Compound & Symmetry & Case & Theory & Result & experimental value \\
\hline
AgSO$_4$ (silver(II) sulfate) & No. 2 & - & r2SCAN meta-GGA & mean Bader charge on silver atoms 1.15 e; mean Bader charge on sulfur atoms 4.05 e; mean Bader charge on oxygen atoms -1.30 e & - \\
rock salt hafnium mononitride & No. 225 & ε_[111] = -1.2%, uniaxial & PET-MAD-S 1.6 (machine-learned potential) & volume per atom 12 Å3/atom & unstrained HfN (Fm-3m): volume = 11.53 Å³/atom (diffraction) \\